First-principles data

With r2SCAN with HSE06 band edges, we obtain for interstitial Ca in takedaite (Ca₃(BO₃)₂) (remark: further charges may be stable) a (2+/0) transition level above the valence band of 5.02 eV and a (2+/0) transition level below the conduction band of 1.73 eV.

With r²SCAN, we obtain for Hf3AsN (Cmcm) a cell volume per atom of 16.0 A^3/atom.

With PBE0, we obtain for the Ca–F complex (Ca_{Zr}–Fᵢ) in baddeleyite (ZrO₂) (remark: Ca_Zr–F_i(-1) can rearrange into a lower defect; the host may rearrange around Ca_Zr–F_i(-1); Ca_Zr–F_i can rearrange into a lower defect; the host may rearrange around Ca_Zr(0); F_i can rearrange into a lower defect) a binding energy for Ca_{Zr}⁰ + Fᵢ¹⁻ -> (Ca_{Zr}–Fᵢ)¹⁻ (energy cost of separating the pair) of 1.80 eV.

Calculations on BaMg₂Cl₆ (P3̄1m) with HSE06 yield a computed bandgap of 6.95 eV.

Calculations on KAgHgBr4 (P21/m) with r2SCAN+rVV10 yield an average partial charge on potassium by Bader partitioning of 0.86 e, an average partial charge on silver by Bader partitioning of 0.48 e, an average partial charge on mercury by Bader partitioning of 0.71 e and an average partial charge on bromine by Bader partitioning of -0.51 e.

With HSE06+SOC, we obtain for holes in BaY2PdO5 (P4/mbm) a maximum PF/τ at 300 K of 28 ×10¹⁰ W/(m K² s), a maximum PF/τ at 600 K of 49 ×10¹⁰ W/(m K² s) and a maximum PF/τ at 900 K of 55 ×10¹⁰ W/(m K² s).

Calculations on Rb₃Zn₂VF₉ (P3̄m1) with HSE06 yield a computed bandgap of 3.01 eV.

Calculations on CaMgPt (P6̄2m) with r²SCAN yield a cell volume per atom of 21.6 A^3/atom.

With r²SCAN, we obtain for Hf₂Fe₂Ge₂C (C2/m) a total magnetic moment per atom of 0.00 Bohr magnetons per atom.

Calculations on F-43m GaAs(110) on Cmcm Sr3Sn2O7(100), fit 2 with r2SCAN+rVV10 yield an ideal work of separation of 0.478 J/m², a shortest nearest-neighbour distance across the interface of 1.89 angstrom and an interface dipole of 2.07 eV.

Calculations on rock-salt LiCl (Fm-3m) with vdW-DF-cx yield a stiffness matrix element C33 of 64.7 GPa, a stiffness matrix element C44 of 25.5 GPa and a stiffness matrix element C66 of 25.5 GPa. Experiment gives it a C44 of 24.95 GPa (single crystal, 300 K).

Calculations on MnPaF₆ (R3̄) with r2SCAN+U yield a cell volume per atom of 19.1 A^3/atom.

Calculations on Sn₃SbAs (R3̄m) with r2SCAN+rVV10 yield a density of 6.89 g cm⁻³, an E_hull (compound itself excluded from the hull) of 38 meV atom⁻¹, a cohesive energy (E_coh) of 3.26 eV atom⁻¹ and a D(E_F) of 0.45 per eV per atom.

With WC, we obtain for MgPd₂O₃ (Immm) (remark: doubtful: it includes the strain energy of another functional's geometry) a formation energy of -1.02 eV atom⁻¹.

Calculations on Sc2TiN2 (Immm) (on the lattice of Sc2ZrN2) with r²SCAN yield an electron-phonon resistivity at 300 K of 49.6 μΩ·cm.

Calculations on NbBr₄ (C2/m) with r2SCAN+rVV10 yield a bulk elastic modulus of 19 GPa.

With r²SCAN, we obtain for LiPuOTe (P4/nmm) a mean Li Bader volume of 3.7 Å³, a mean Pu Bader volume of 20.0 Å³, a mean O Bader volume of 12.6 Å³ and a mean Te Bader volume of 45.4 Å³.

With r²SCAN, we obtain for Pd₆Au₂BP (R3̄) a single-crystal elastic constant C15 of 16.8 GPa.

Calculations on Ba₂Sr₂LiZn (Amm2) with GGA-PBEsol yield a formation energy of -0.04 eV atom⁻¹.

Calculations on MnI₂F (P1̄) with r2SCAN+U+rVV10 yield a closest Mn–F contact distance of 1.96 angstrom and a closest Mn–I contact distance of 2.73 angstrom.

With DD-RSH-CAM, we obtain for vanadium on the Zn site in columbite-type ZnV₂O₆ a (3+/2+) triple donor level above the valence band of 1.33 eV and a (3+/2+) triple donor level below the conduction band of 2.86 eV.

With r²SCAN, we obtain for the LaScF₆ (100) surface (Fm3̄m) (F-terminated, with LaScF₄ beneath, from the bulk band edges) a CBM depth below vacuum of 2.49 eV.

With BEEF-vdW, we obtain for Sc₂PdAg (Fm3̄m) a formation energy of -0.53 eV atom⁻¹.

With MACE-MPA-0 (machine-learned potential), we obtain for orthorhombic BiTaO₄ a cell volume per atom of 14.5 A^3/atom. In experiments on it, the volume is 13.72 Å³/atom (diffraction).